Simulation summary

- monoclinic Cl6Na3Y in P21/c, no. 14: r²SCAN total magnetic moment per atom 0.00 μ_B/atom
- BaCO3 in R3m, no. 160, under uniaxial strain of +1.5% in the [0001] direction: PBEsol me* 0.87 m_e
- antifluorite Be2C, under biaxial strain of +1.6% in the (001) plane: PET-OMAD-S (machine-learned potential) volume 6.9 Å3/atom [experiment: unstrained Be2C (Fm-3m): volume = 6.77 Å³/atom (diffraction)]
- HgO3Ti in R3c, no. 161: HSE06 calculated bandgap 2.79 eV
- AlPt2Sc2 in P4/mbm, no. 127: r²SCAN E_form -1.12 eV/atom
- Co2Cu3Li5O10 in C2/m, no. 12: r²SCAN+U crystal density 4.75 g/cc, signed distance to the hull of all other phases (positive above) 59 meV per atom
- AsFeNa in P4/nmm, no. 129, neutral iron vacancy, 24-atom supercell: PBEsol (remark: doubtful) D(E) averaged from about 0.4 eV below to about 0.4 eV above EF 0.583 states/eV per atom, spin polarization near the Fermi level -5.97 %, net μ_spin per cell 1.419 Bohr magnetons, largest atomic spin magnetic moment 0.950 Bohr magnetons
- AgLiTe in F-43m, no. 216, element: Ag: PBEsol, harmonic lowest zone-centre optic phonon frequency in PBEsol (negative values denote imaginary modes) 103 cm-1, highest Γ-point phonon frequency without LO-TO splitting (PBEsol) 244 cm-1, lowest phonon frequency at cell-doubling q-points (PBEsol, negative if imaginary) 24 cm-1, largest imaginary phonon frequency from PBEsol (shown as negative, 0 if none) 0 cm-1, maximum lattice vibrational frequency at the PBEsol level 281 cm-1, average phonon frequency (PBEsol) 139 cm-1
- CaLu2Se4 in P2/m, no. 10: r²SCAN+rVV10 total magnetic moment per atom 0.00 μ_B/atom
- CoFePr2Si6(010) surface in Amm2, no. 38, spin polarization neglected: r²SCAN work function 4.08 eV
- Pd2Ru in P4/nmm, no. 129: PBE E_form 0.03 eV/atom
- As2Rb2Sn in Ibam, no. 72: an optimally tuned hybrid (PBE-based, with a spin-orbit correction) calculated optimally tuned hybrid-functional separation between the lowest direct gap and the fundamental gap 0.20 eV
- Cs2CuSbCl6 in Fm-3m: HSE06 E_form -1.36 eV/atom
- OsPS in P21/c, temperature: 300: Boltzmann equation in PET-MAD, on a structure that the potential relaxed and DFT didn't ratio of coherences' conductivity κC to total lattice thermal conductivity at room temperature (Boltzmann equation, machine-learned force field) 0.0 %, relative contribution of four-phonon processes to the scattering of heat-carrying modes at room temperature, from the Boltzmann transport equation with a machine-learned potential 2 %, phonon mean-free-path at a normalised accumulated thermal conductivity of 0.5 at room temperature (Peierls–Boltzmann equation, ML interatomic potential) 156.9 nm
- Cl6I2LiNb in P2/m, no. 10: r²SCAN+rVV10 volume 28.9 Å3/atom
- BaSe in Cmcm: r²SCAN+rVV10 volume 33.4 Å3/atom [experiment: BaSe (Fm-3m): volume = 35.94 Å³/atom (diffraction)]